Computed values

crystal	space group	theory	result	experiment
Ba3LaInS6	No. 167	r²SCAN+rVV10	energy above hull 0.0 meV/atom; cohesive energy 5.07 eV/atom; density 4.73 g/cm³	-
TlMnScS3	No. 63	DFT-r2SCAN	energy above hull 43 meV/atom; cohesive energy 4.43 eV/atom; density 4.84 g/cm³; formation energy with spin-orbit coupling -1.365 eV/atom	-
KNa2VBr6	No. 146	r²SCAN+U+rVV10	energy above hull 49 meV/atom; density 3.43 g/cm³	-
RbPbCrF6	No. 143	r²SCAN+U	energy above hull 18 meV/atom; density 5.51 g/cm³; formation energy with spin-orbit coupling -2.884 eV/atom	-
Tl2CdSnBr6	No. 146	r²SCAN+rVV10	energy above hull 58 meV/atom; cohesive energy 2.75 eV/atom; density 5.54 g/cm³; formation energy with spin-orbit coupling -0.867 eV/atom	-
HfTiO4	I41md	DFT-r2SCAN	energy above hull 50 meV/atom; cohesive energy 7.25 eV/atom; density 7.00 g/cm³; formation energy with spin-orbit coupling -3.512 eV/atom	HfTiO4 (Pbcn): density 7.21 g/cm³; HfTiO4 (orthorhombic alpha-PbO2 type, disordered, Pbcn): formation enthalpy -2034 kJ/mol (powder, 298 K, oxide-melt solution calorimetry with tabulated oxide enthalpies)
NaLi2LaCl6	No. 146	DFT-r2SCAN	energy above hull 52 meV/atom; cohesive energy 3.91 eV/atom; density 2.69 g/cm³	-
AgGaGeTe4	No. 82	r²SCAN+rVV10	energy above hull 0.0 meV/atom; cohesive energy 3.10 eV/atom; density 5.86 g/cm³; formation energy with spin-orbit coupling -0.198 eV/atom	-